Computed values

formula, symmetry, case, theory, remark, highest optical phonon frequency at Γ [1/cm], observed
Ba₂O₁₆Zr₇, "R-3, No. 148", -, DFT (r2SCAN), without LO-TO splitting, 758, -
corundum-type In₂S₃, -, (11-20) plane strained biaxially by -3%, MACE-MPA-0 (machine-learned potential), without LO-TO splitting, 333, "unstrained In2S3 (beta, I41/amd): highest zone-centre phonon = 368 cm⁻¹ (300 K, Raman)"
Rh₃TiZr₂, "P4/mmm, No. 123", -, PET-OMat-S (machine-learned potential), without LO-TO splitting, 235, -
AgCsH₂, "I-42d, No. 122", -, DFT (r2SCAN), without LO-TO splitting, 1480, -
NScZr, "P-6m2, No. 187", -, PET-MAD-S 1.6 (machine-learned potential), without LO-TO splitting, 541, -
AlCdNO, "Pmc2₁, No. 26", constrained to the ZnAlNO lattice, r²SCAN+D3(BJ)-ATM, without LO-TO splitting, 941, -
CoIn₂, "P4/mmm, No. 123", -, BEEF-vdW, without LO-TO splitting, 212, -
Ag₂K₂S₄Th, "C2/m, No. 12", -, DFT-PBEsol, without LO-TO splitting, 283, -
zinc-blende MgSe, F-43m, at 0.5 GPa, DFT-PBEsol, without LO-TO splitting, 275, -
ordered In₀.₂₅Al₀.₅Ga₀.₂₅As₀.₅Sb₀.₅, "Pm, No. 6", -, DFT (r2SCAN), without LO-TO splitting, 353, -
Sr4CaO5, I4/m, -, MACE-MPA-0 (machine-learned potential), without LO-TO splitting, 353, -
AgAsCdS₄, "I-4, No. 82", constrained to the AgZnAsS₄ lattice, DFT (r2SCAN), without LO-TO splitting, 398, -
TlZnInI2Br4, C2, -, DFT-PBEsol, without LO-TO splitting, 176, -
ordered PbS₀.₂₅Se₀.₅Te₀.₂₅, "P4/mmm, No. 123", (001) plane strained biaxially by -0.5%, DFT (r2SCAN), without LO-TO splitting, 177, -
Bi4VTe7, P-3m1, -, r²SCAN+rVV10, without LO-TO splitting, 174, -
Cu₂O₂Sn, "C2/c, No. 15", -, PET-MAD-S 1.6 (machine-learned potential), without LO-TO splitting, 574, -